Calculated properties

Within r²SCAN, orthorhombic ScRu$_{3}$Al$_{2}$ (Cmmm) is found to have a volume of 14.3 Å³ per atom.
tetragonal HfNi$_{4}$Zn$_{2}$Ge (P4/mmm) was studied in optB88-vdW, where its volume equals 13.0 Å³ per atom.
Within r²SCAN, Ti5AlSb2 (I4/mcm) is found to have a volume of 17.8 Å³ per atom.
Within r²SCAN+rVV10, rhombohedral CrNiF$_{6}$ (R-3) (-2% biaxial strain in the (0001) plane) is found to have a volume of 10.7 Å³ per atom.
Within r²SCAN, YIrF6 (R-3) is found to have a volume of 14.9 Å³ per atom.
rhombohedral Sr$_{2}$Ir$_{3}$Ge (R-3m) was studied in r²SCAN, where its volume equals 19.1 Å³ per atom.
rhombohedral Pd$_{2}$Te$_{3}$ (R-3c) was studied in r²SCAN+rVV10, where its volume equals 24.6 Å³ per atom.
orthorhombic ReCl$_{4}$ (Cmmm) was studied in r²SCAN+rVV10 (remark: doubtful: it relaxed to a cell whose proportions differ from the given one's by over 8%), where its volume equals 23.3 Å³ per atom.
Within r²SCAN+D4, tetragonal Nb$_{5}$S$_{2}$ (I4/mmm) is found to have a volume of 17.2 Å³ per atom.
orthorhombic InSbSe$_{3}$ (Cmc2$_{1}$) (+1.5% uniaxial strain along [100]) was studied in rVV10, where its volume equals 28.0 Å³ per atom.
Within r²SCAN, tetragonal YCu$_{2}$Ga$_{2}$ (P4/nmm) is found to have a volume of 16.8 Å³ per atom.
In experiments on VPd3 (I4/mmm), the volume is 14.34 Å³/atom (diffraction). cubic VPd$_{3}$ (Pm-3m) (spins parallel) was studied in N12, where its volume equals 14.3 Å³ per atom.
monoclinic NaHS (P2$_{1}$/m) was studied in PBEsol+D3, where its volume equals 15.9 Å³ per atom.
Within r²SCAN, orthorhombic PaNi (Cmcm) is found to have a volume of 18.3 Å³ per atom.
As measured, NaZnSb (P4/nmm) has a volume of 24.61 Å³/atom (diffraction). Within r²SCAN, tetragonal NaZnSb (P4/nmm) is found to have a volume of 24.2 Å³ per atom.
cubic PdHgIn$_{4}$ (Fd-3m) was studied in PET-MAD-S 1.6 (machine-learned potential), where its volume equals 24.0 Å³ per atom.
Within PBE0, trigonal Ba$_{3}$ZnNb$_{2}$O$_{9}$ (P-3m1) is found to have a volume of 13.7 Å³ per atom.
monoclinic NaAlSe$_{2}$S (Cm) was studied in PET-OMAD-S (machine-learned potential), where its volume equals 23.2 Å³ per atom.
hexagonal CaScCCl (P6$_{3}$mc) was studied in r²SCAN, where its volume equals 19.7 Å³ per atom.
Within MACE-MPA-0 (machine-learned potential), Rb8Pt2As3P (Cm) is found to have a volume of 40.8 Å³ per atom.
orthorhombic YPt$_{3}$Cu$_{6}$Au$_{3}$ (Imm2) was studied in LDA, where its volume equals 14.2 Å³ per atom.
monoclinic Cu$_{2}$ZnSiSSe$_{3}$ (Cm) was studied in r²SCAN, where its volume equals 20.3 Å³ per atom.
Within r²SCAN, tetragonal Zr$_{5}$Zn (P4/mmm) is found to have a volume of 21.8 Å³ per atom.
Within PBEsol, Cs4Au2AsP (Amm2) (-1.6% uniaxial strain along [100]) is found to have a volume of 34.2 Å³ per atom.
Within r²SCAN+rVV10, Ba2PtUS6 (I4/m) is found to have a volume of 24.8 Å³ per atom.
In experiments on unstrained Ba2ZnS3 (Pnma), the volume is 26.74 Å³/atom (diffraction). Ba2ZnS3 (Pnma) (-0.8% biaxial strain in the (001) plane) was studied in HSE06, where its volume equals 26.6 Å³ per atom.
triclinic Sr$_{6}$Al$_{3}$GaAs$_{8}$ (P1) was studied in HSE06, where its volume equals 27.0 Å³ per atom.
Within r²SCAN+SOC, WRu3Si4 (R3) is found to have a volume of 13.3 Å³ per atom.
monoclinic FrKTe$_{5}$ (Cm) was studied in r²SCAN+rVV10, where its volume equals 40.3 Å³ per atom.
monoclinic SiCO$_{4}$ (C2) was studied in r²SCAN+rVV10, where its volume equals 13.8 Å³ per atom.
monoclinic Ge$_{2}$S$_{3}$Se (Cm) was studied in vdW-DF-C09, where its volume equals 24.9 Å³ per atom.
orthorhombic FeCoPt$_{2}$ (Cmmm) was studied in r²SCAN, where its volume equals 13.7 Å³ per atom.